Computed values

| Formula | Symmetry | Case | Theory | Remark | Result | experiment |
|---|---|---|---|---|---|---|
| ThCu2 | P6/mmm, No. 191 | - | r2SCAN meta-GGA | - | stiffness matrix element C11 163 GPa; stiffness matrix element C12 98.2 GPa; stiffness matrix element C13 75.8 GPa; stiffness matrix element C33 116 GPa; stiffness matrix element C44 29.3 GPa | - |
| FeCoIr3 | R3m, No. 160 | - | r2SCAN meta-GGA | - | μ_0M 0.16 T; spin polarization at the Fermi level 6 % | - |
| SrB2PtO6 | R-3, No. 148 | biaxially strained by +2% in the (11-20) plane | r2SCAN meta-GGA | - | ε(0) 8.6 | - |
| BaAgAsSe3 | C2/m | - | HSE06 hybrid DFT | - | calculated smallest direct gap 1.55 eV; calculated band gap including spin-orbit coupling 1.33 eV | - |
| C9H12N2O3 | P-1, No. 2 | - | r2SCAN+rVV10 | - | first-neighbor distance r(C–H) 1.08 angstrom; first-neighbor distance r(C–O) 1.21 angstrom; first-neighbor distance r(C–N) 1.30 angstrom; distance between nearest carbon atoms 1.38 angstrom | - |
| AgInGa4Te8 | C2 | holes | HSE06 + spin-orbit coupling | - | largest ratio of power factor to scattering time at room temperature 6.2 ×10¹⁰ W/(m K² s); largest ratio of power factor to scattering time at 600 K 18 ×10¹⁰ W/(m K² s); largest ratio of power factor to scattering time at 900 K 26 ×10¹⁰ W/(m K² s) | - |
| Pb2Sn4S3Se3 | P2/m | (110) surface, 10.8 Å film | DFT-LDA | doubtful: it includes the strain energy of another functional's geometry | surface energy σ 0.48 J m-2 | - |
| wurtzite CdSe | P63mc, No. 186 | - | r2SCAN+rVV10 | - | calculated widest band gap in the vicinity of the Fermi level 1.087 eV; calculated ε(lowest unoccupied) − ε(highest occupied) 1.087 eV | band gap 1.7 eV (hexagonal) |
| Ba2PdAu3Zn4 | P-4m2, No. 115 | - | r2SCAN meta-GGA | - | worst-axis resistivity scaling figure of merit ρ_0 × λ 27.8 ×10⁻¹⁶ Ω m² | - |
| Ba12V4O19 | C2/m, No. 12 | (001) surface, outermost layer half a layer of Ba2O, subsurface Ba | r2SCAN meta-GGA | - | WF 1.76 eV | - |
| Mg2TeSe | P3m1 | interstitial H | r2SCAN+rVV10 with HSE06 band edges | - | (+1/-1) defect level above the top of the valence band 1.33 eV; (+1/-1) defect level below the bottom of the conduction band 1.34 eV | - |
| PuPd2Si2 | I4/mmm | (101) surface, ending in half a plane of Pu over Pd | r2SCAN meta-GGA | - | surface energy σ 1.57 J m-2 | - |
| NbB–AlGaN2(0001) interface | - | - | r2SCAN with HSE06 band edges | this method failed its lab check | n-SBH 1.95 eV; p-SBH 2.23 eV | - |
| Ca(SCN)2 | C2/c, No. 15 | Ca self-interstitial | r2SCAN with HSE06 band edges | further charges may be stable | (+2/0) defect level above the top of the valence band 2.46 eV; (+2/0) defect level below the bottom of the conduction band 2.14 eV | - |
| AcScTeO6 | P312, No. 149 | (11-20) surface, film 5.4 angstroms in thickness | HISS | - | calculated electronic band gap 4.82 eV | - |
| Ca3N2 | C2/m, No. 12 | - | r2SCAN meta-GGA | - | calculated electronic band gap 1.92 eV | Ca3N2 (α, anti-bixbyite, Ia-3): band gap 1.55 eV |
| Ta2V3Re | R-3m, No. 166 | - | DFT (PBEsol) | - | lowest zone-centre optic mode frequency (negative when imaginary) 143.6 cm^-1 | - |
| huanzalaite (MgWO4) | - | - | vdW-DF2 | - | unit-cell parameter a 4.760 angstrom; lattice constant b 5.826 angstrom; c 5.040 angstrom; β 90.47 degrees | a = 4.689, b = 5.675, c = 4.928 Å (wolframite, powder x-ray diffraction, on the paper's own axes) |
| Cs8Po | I4/m, No. 87 | - | r2SCAN meta-GGA | - | enthalpy of formation -0.34 eV atom⁻¹ | - |
| Fe5Co4Ge | C2/m, No. 12 | (31-2) surface | r2SCAN meta-GGA | - | surface energy σ 2.41 J m-2 | - |
| a-Se47As29Sb24 | - | - | r2SCAN+D3 | a learned potential made the glass | calculated band gap excluding tail states 1.501 eV | - |
| PtCu3 | Pm-3m, No. 221 | - | HSEsol | - | atomic volume 12.3 Å³/atom | - |
| HgZn3Se3Te | P3m1, No. 156 | - | DFT (PBEsol) | - | lowest zone-centre optic mode frequency (negative when imaginary) 19.47 cm^-1 | - |
| Zr2AgZn | P4/mmm, No. 123 | - | AM05 | - | atomic volume 18.3 Å³/atom | - |
| Cu2Cd3P10 | R3m, No. 160 | - | HSE06 hybrid DFT | - | calculated smallest direct gap 1.66 eV; calculated band gap including spin-orbit coupling 1.47 eV | - |
| BaBiRuO6 | P312, No. 149 | - | r2SCAN meta-GGA | - | bulk modulus B 86 GPa | - |
| In3GaN4 | Cm | - | GW (G0W0@r2SCAN) | - | calculated electronic band gap 0.83 eV | - |
| BaAl4As2O12 | I4/m, No. 87 | - | r2SCAN meta-GGA | - | rms vibrational amplitude of barium along a single axis at T = 298 K 0.083 angstrom; rms vibrational amplitude of aluminum along a single axis at T = 298 K 0.057 angstrom; rms vibrational amplitude of arsenic along a single axis at T = 298 K 0.049 angstrom; rms vibrational amplitude of oxygen along a single axis at T = 298 K 0.064 angstrom | - |
| Ce2InGe2 | P4/mbm, No. 127 | - | r2SCAN meta-GGA | - | DOS at the Fermi level 0.56 per eV per atom | - |
| LaSiP3 | P21/c, No. 14 | n-type conduction | r2SCAN + spin-orbit coupling | The undoped crystal's own electrons and holes change the coefficient by 10 μV/K or more up to 10¹⁸ per cm³ at 900 K, and the second set's often at heavier doping and lower temperature too. Those values hang on the gap, and on giving electrons and holes the same relaxation time. r2SCAN usually makes a gap too narrow. HSE06 gives these bands a gap of 1.27 eV | maximum S²σ/τ at room temperature for abs(S) ≥ 100 μV/K 17 ×10¹⁰ W/(m K² s) | - |
| LaAgTeSe | P21/c, No. 14 | - | r2SCAN+rVV10 | - | m*_h (5° off [101]) 0.25 m₀; m*_h (13° off [10−1]) 0.80 m₀; m_h* along b 0.88 m₀ | - |
| Sc3PdGa2 | P4/mmm, No. 123 | (101) surface, film 9.4 angstroms in thickness | PBEsol+DMFT | - | highest long-lived on-site d-electron moment in the paramagnetic (PM) phase 0.007 Bohr magnetons; instantaneous d-shell moment (maximum over sites) 0.748 Bohr magnetons; QP mass enhancement 1.000 | - |